First-principles data

Task: estimate the r²SCAN result for the copper chloride CuCl (P-43m).
Answer: calculated band gap 1.2 eV
Experiment gives CuCl (F-43m) a band gap of 3.42 eV (single crystal, direct).

Task: estimate the PBEsol result for chalcopyrite AgAlS2.
Answer: calculated band gap 1.8 eV
Experiment gives it a band gap of 3.13 eV (single crystal, room-temperature gap).

Q: What does AM05 give for the lanthanum aluminum germanide LaAl2Ge2 (P-3m1) (uniaxial strain ε = -2% along [0001])?
A: The calculated band gap is 0.0 eV.
Experiment gives unstrained LaAl2Ge2 (P-3m1) a band gap of 0 eV (a metal, no gap).

Task: estimate the HSE06 result for the magnesium indium aluminum telluride MgInAlTe4 (I-4).
Answer: calculated band gap 1.8 eV

Task: estimate the PBEsol result for hexagonal LaCl3 (-1.5% isotropic strain within the (0001) plane).
Answer: calculated band gap 4.1 eV
Experimentally, unstrained LaCl3 (P63/m) has an optical gap of 6.53 eV (10 K, luminescence excitation spectrum).

Task: estimate the r²SCAN result for B2 RuAl (uniaxial strain ε = -1.6% along [110]).
Answer: calculated band gap 0.0 eV
Experiment gives unstrained RuAl (Pm-3m) a band gap of 0 eV (metallic, no gap).

Q: What does HSEsol give for the sodium silver carbide NaAgC2 (P4/mmm)?
A: The calculated band gap is 1.8 eV.

Task: estimate the PBEsol result for Mo2NbCN2 (P3m1) (same cell size and shape as Ta2NbCN2).
Answer: calculated band gap 0.0 eV

Q: What does HSE06@PBE give for In3Al3PAs5 (P3m1)?
A: The calculated band gap is 1.1 eV.

Task: estimate the MS2 result for antifluorite Rb2Se (+0.75% isotropic strain within the (001) plane).
Answer: calculated band gap 2.2 eV

Task: estimate the HSEsol result for the potassium mercury sulfide K2Hg6S7 (P-421m).
Answer: calculated band gap 2.0 eV
When it is measured, the band gap is 1.51 eV.

Q: What does HSE06 give for YTeCl (P21/m)?
A: The calculated band gap is 2.5 eV.

Q: What does HSEsol give for the barium gallium selenide BaGa2Se4 (Cccm)?
A: The calculated band gap is 2.8 eV.

Task: estimate the GW (G0W0@PBE) result for the thallium yttrium selenide TlYSe2 (R-3m).
Answer: calculated band gap 1.8 eV

Task: estimate the HSE06+D3 result for UO2(SO4) (P21/c).
Answer: calculated band gap 4.3 eV

Task: estimate the r²SCAN+D4 result for defect chalcopyrite CdAl2S4 (I-4).
Answer: calculated band gap 3.4 eV
In experiments on CdAl2S4 (I-4), the optical gap is 3.94 eV (assuming a direct transition, at 85 K, from optical transmittance and reflectance, on a single crystal).

Task: estimate the HSE06 result for the radium barium lead oxide RaBaPbO4 (P4/mmm).
Answer: calculated band gap 2.1 eV

Q: What does SCC-DFTB (tight binding) give for hexagonal diamond Si (P63/mmc) (+1% biaxial strain in the (0001) plane)?
A: The calculated band gap is 1.1 eV.
When unstrained Si (4-layer polytype, P63/mmc) is measured, the band gap is 1.2 eV (optical transmission).

Q: What does WC give for perovskite KMgF3 (+0.8% isotropic strain within the (001) plane)?
A: The calculated band gap is 7.1 eV.

Q: What does HSE06 give for PbSb2O6 (P-31m)?
A: The calculated band gap is 3.3 eV.
In experiments on it, the optical gap is 3.54 eV (taking the edge as indirect, at an unstated temperature, by diffuse reflectance, on a powder).

Q: What does r²SCAN give for NaBrCl4 (P4/mbm)?
A: The calculated band gap is 2.1 eV.

Task: estimate the HSE06 result for Na3ScCl6 (P42/mmc).
Answer: calculated band gap 5.2 eV

Task: estimate the r²SCAN result for MoB2O6 (P2).
Answer: calculated band gap 2.6 eV

Q: What does GFN1-xTB (tight binding) give for BN (F-43m)?
A: The calculated band gap is 9.8 eV.
As measured, it has a band gap of 6.1 eV (cubic).

Q: What does PBE give for Sc2GaN3 (I4/mmm) (-1.5% uniaxial strain along [001])?
A: The calculated band gap is 0.4 eV.

Task: estimate the PBE result for the scandium aluminum nitride Sc3AlN4 (I4/mmm) (-0.5% isotropic strain within the (001) plane).
Answer: calculated band gap 0.3 eV

Task: estimate the HSE06 result for Lu2O2(SeO3) (Cc).
Answer: calculated band gap 4.6 eV

Q: What does r²SCAN give for fcc Pd (5 GPa)?
A: The calculated band gap is 0.0 eV.
As measured, Pd (Fm-3m) at ambient pressure has a band gap of 0 eV (a metal, no gap).

Task: estimate the PBEsol result for α-AlH3 (+2% isotropic strain within the (10-10) plane).
Answer: calculated band gap 2.1 eV
As measured, unstrained AlH3 (R-3c) has an optical gap of 3.72 eV (powder, UV-vis diffuse reflectance absorption edge).

Q: What does r²SCAN give for intermetallic ScMnCo2 (P3m1)?
A: The calculated band gap is 0.0 eV.

Task: estimate the HSE06@PBE result for alpha-quartz SiO2 (P3121) (8 GPa).
Answer: calculated band gap 8.2 eV
Experiment gives SiO2 (quartz, P3121) at ambient pressure a band gap of 9.0 eV (approximate).

Task: estimate the HSE06 result for BiSbTeS2 (P21/c).
Answer: calculated band gap 1.4 eV